DFT results

RuB (11-22) surface in P6$_3$/mmc, No. 194 | r2SCAN meta-GGA | work function Φ 4.99 eV
Sc$_2$CI$_2$ in P-3m1, No. 164 | r2SCAN+rVV10 | E above hull 24 meV atom⁻¹ | atomization energy per atom 4.91 eV per atom | crystallographic density D$_x$ 5.11 g cm⁻³ | formation energy with SOC -1.093 eV per atom
Nb4Pt in C2/m | MACE-MPA-0 (machine-learned potential) | polycrystalline shear modulus in the Voigt-Reuss-Hill approximation 62.08 GPa | VRH-averaged elastic modulus E 169.8 GPa | Poisson's ratio from the Hill-averaged bulk and shear moduli 0.368 | longitudinal sound velocity v$_l$ (polycrystalline) 5.266 km s⁻¹ | polycrystalline transverse sound velocity 2.408 km s⁻¹ | θ$_D$ from the mean sound velocity 310.7 K
Ir$_2$MnAl in P4/mmm, No. 123 | r2SCAN with spin–orbit coupling | orbital moment μ$_L$ of Mn with magnetisation parallel to [1 −1 0] 0.050 μB | orbital moment μ$_L$ of Mn with magnetisation parallel to [110] 0.050 μB
orthorhombic YF$_3$ in Pnma, No. 62 | B3LYP | V/N 12.9 Å³/atom [measured: volume = 11.95 Å³/atom (diffraction)]
TiPdPtIn in F-43m, No. 216 | HSE06 hybrid DFT | heat of formation -0.82 eV per atom
NaInS2 in R-3m | r2SCAN meta-GGA | band center of the strongest IR absorption 184 cm⁻¹ | I$_{IR}$ of the strongest band 1130 km/mol | infrared intensity sum 1474 km/mol | highest longitudinal-optic (LO) polar mode frequency 316 cm⁻¹
La$_2$ZrTiIr$_2$ in Ibam, No. 72 | r2SCAN meta-GGA | V/N 23.7 Å³/atom
HfTi$_2$N$_2$ in Immm, No. 71, under 7.5 GPa | HISS | lowest Γ-point phonon frequency excluding acoustic modes (imaginary reported as negative) 162.0 cm⁻¹
ThNBr in P4/nmm, N on Br's site | r2SCAN+rVV10 with HSE06 band edges (remark: further charges may be stable) | unpaired electron count at charge +4 0.00 | unpaired electron count at charge +3 1 | unpaired electron count at charge +1 1 | unpaired electron count at charge 0 0.00 | unpaired electron count at charge -2 0.00
UPt$_4$Cu in F-43m, No. 216 | HSE06 hybrid DFT (remark: doubtful: the cells may be in different spin or electronic states, so their differences needn't come from the stated change) | near-Fermi-level density of states (DOS, window half-width ≈ 0.2 eV) 0.529 states/eV per atom
hexagonal Pt$_2$Si | r2SCAN meta-GGA (remark: metallic, and in good metals electrons carry most of the heat) | K/G 7.15 | longitudinal wave velocity 4.03 km s⁻¹ | sound velocity v$_T$ (shear mode) 1.39 km s⁻¹ | v$_m$ 1.58 km s⁻¹ | Debye temperature (Θ$_D$) 192 K | κ$_L$,min 0.63 W/(m·K)
Ta2WGeSi5 in C2 | HSE06 hybrid DFT (remark: doubtful: it includes the strain energy of another functional's geometry) | heat of formation -0.39 eV per atom
LiBeF$_3$ in C2/c, No. 15 | r2SCAN meta-GGA | average Bader charge of Li 0.92 e | average Bader charge of Be 1.79 e | average Bader charge of F -0.90 e
Ir$_3$Ga$_4$ in R-3m, No. 166 | r2SCAN meta-GGA | computed E$_{gap}$ 0.00 eV
NH4Ga(NH3)F4 in C2/m, electrons | HSE06 with spin–orbit coupling | S at carrier concentration 1e+18 cm⁻³ and T = 900 K -550 uV/K | S at carrier concentration 1e+19 cm⁻³ and T = 900 K -353 uV/K | S at carrier concentration 1e+20 cm⁻³ and T = 900 K -168 uV/K
AgNi6S8 in R-3 | r2SCAN meta-GGA | Curie temp. 79 K | mean-field critical temperature 101 K | Weiss temperature θ$_W$ 101 K | magnon bandwidth 208 meV
PdAu$_2$Ga$_2$ in C2/m, No. 12 | r2SCAN meta-GGA | shear modulus G 25.2 GPa | Young's modulus of elasticity 70.4 GPa | Poisson's ratio σ 0.40 | crystallographic density D$_x$ 13.1 g cm⁻³ | bulk modulus (K) 111 GPa | universal elastic anisotropy index 3.3
Th$_4$Ir$_7$Cu (0001) surface in R-3m, No. 166 | r2SCAN meta-GGA | work function Φ 3.03 eV
Sr$_2$MnCu$_3$As$_4$ in P-4m2, No. 115 | r2SCAN meta-GGA | Cu–As nearest-neighbor distance 2.47 angstrom | Mn–As nearest-neighbor distance 2.58 angstrom | Sr–As nearest-neighbor distance 3.29 angstrom
LiNbN$_2$ in Pnma, No. 62 | DD-r2SCANH with spin-orbit coupling | computed E$_{gap}$ 2.15 eV
ScVF$_6$ in Fm-3m, No. 225 | vdW-DF-cx | heat of formation -3.52 eV per atom
Be4O3(SeO4) in P1 | r2SCAN meta-GGA | heat of formation -2.11 eV per atom
Cd$_2$GeSe$_4$ in I-42m, No. 121 | MACE-MPA-0 (machine-learned potential) | polycrystalline shear modulus in the Voigt-Reuss-Hill approximation 11.63 GPa | VRH-averaged elastic modulus E 30.22 GPa | C$_{11}$ 34.61 GPa | C$_{12}$ 15.73 GPa | C$_{13}$ 22.60 GPa | C$_{33}$ 37.04 GPa
AgPuS$_2$ in P2$_1$/m, No. 11 | r2SCAN shifted to the HSE06 gap | computed E$_{onset}$ − E$_g$ 0.14 eV | photon energy at which the direct absorption coefficient reaches 10 μm⁻¹ 2.96 eV | α at 589 nm (direct transitions only) 0.00 per μm | ideal PCE at 0.5 μm absorber thickness (direct transitions only) 8.8 %
ZrNi$_2$ZnAl$_4$ in I4/mmm, No. 139 | r2SCAN meta-GGA | bare plasma frequency ω$_{pl}$ 4.42 eV | RMS Fermi velocity 5.19 ×10⁵ m/s | interconnect figure of merit ρλ 13.5 ×10⁻¹⁶ Ω m² | smallest intraband plasma frequency 3.45 eV | ħω_p (max) 4.83 eV | ρ$_{0λ}$ along the best axis 11.1 ×10⁻¹⁶ Ω m²
Nb$_2$NiSi$_2$ in C2/m, No. 12 | r2SCAN meta-GGA | 44 component of the elastic stiffness tensor in Voigt notation 134 GPa | 55 component of the elastic stiffness tensor in Voigt notation 118 GPa | 66 component of the elastic stiffness tensor in Voigt notation 128 GPa | 15 component of the elastic stiffness tensor in Voigt notation 15.5 GPa | 25 component of the elastic stiffness tensor in Voigt notation -3.7 GPa | 35 component of the elastic stiffness tensor in Voigt notation -1.6 GPa
Mo3NbCN3 in Amm2 | DFT-LDA | near-Fermi-level density of states (DOS, window half-width ≈ 0.2 eV) 0.379 states/eV per atom
C$_{15}$H$_{14}$O$_3$ in Pc, No. 7 | r2SCAN+rVV10 | energy separation between the two highest valence bands 0.00 eV
Sr$_2$ZnBiN (100) surface in P2$_1$/m, No. 11, N-terminated, with 2 Sr beneath, from the bulk band edges | HSE06 hybrid DFT | surface EA 1.42 eV
Ti4CrGa3 in I4/mmm | r2SCAN meta-GGA | bare plasma frequency ω$_{pl}$ 2.55 eV | RMS Fermi velocity 2.47 ×10⁵ m/s | interconnect figure of merit ρλ 19.6 ×10⁻¹⁶ Ω m² | smallest intraband plasma frequency 2.35 eV | ħω_p (max) 2.65 eV | ρ$_{0λ}$ along the best axis 18.2 ×10⁻¹⁶ Ω m²
VPd$_5$ in Cmmm, No. 65 | r2SCAN meta-GGA | bare plasma frequency ω$_{pl}$ 3.86 eV | RMS Fermi velocity 2.81 ×10⁵ m/s | interconnect figure of merit ρλ 10.3 ×10⁻¹⁶ Ω m² | smallest intraband plasma frequency 2.69 eV | ħω_p (max) 4.38 eV | ρ$_{0λ}$ along the best axis 7.82 ×10⁻¹⁶ Ω m²